First-principles data

Task: estimate the GGA-PBEsol result for intermetallic Cu3Co (space group R-3m, No. 166).
Answer: average volume per atom 11.1 Å^3/atom

Task: estimate the r²SCAN result for VCrRuGe (vanadium chromium ruthenium germanide) (space group F-43m, No. 216).
Answer: average volume per atom 13.1 Å^3/atom

Q: What does r²SCAN give for intermetallic SrMgRh (space group P4/nmm, No. 129)?
A: The average volume per atom is 23.9 Å^3/atom.

Task: estimate the revPBE result for rock-salt ZrC.
Answer: average volume per atom 13.2 Å^3/atom
Measurements on it find a volume of 12.98 Å³/atom (298 K, diffraction).

Q: What does rev-vdW-DF2 give for NbS2 (niobium sulfide) (space group R-3m, No. 166) (-2% uniaxial strain along [11-20])?
A: The average volume per atom is 19.6 Å^3/atom.

Task: estimate the GGA-PBEsol result for intermetallic TiNb4 (space group R-3m, No. 166).
Answer: average volume per atom 17.3 Å^3/atom

Task: estimate the r²SCAN result for intermetallic WCo4Pt (space group F-43m, No. 216).
Answer: average volume per atom 12.2 Å^3/atom

Task: estimate the GGA-PBEsol result for cuprite (Cu2O) (-1.5% uniaxial strain along [110]).
Answer: average volume per atom 12.5 Å^3/atom
In experiments on unstrained Cu2O (Pn-3m), the volume is 12.97 Å³/atom (diffraction).

Q: What does r²SCAN give for intermetallic La2PdAu3Ga4 (space group P-4m2, No. 115)?
A: The average volume per atom is 20.5 Å^3/atom.

Task: estimate the PET-OMAD-S (machine-learned potential) result for intermetallic Nb2MoIr (space group Fm-3m, No. 225).
Answer: average volume per atom 16.0 Å^3/atom

Task: estimate the r2SCAN+rVV10 result for K2CdU2Se6 (potassium cadmium uranium selenide) (space group C2/m, No. 12).
Answer: average volume per atom 30.9 Å^3/atom

Task: estimate the HSE result for YAgSe2 (yttrium silver selenide) (space group P212121, No. 19).
Answer: average volume per atom 25.0 Å^3/atom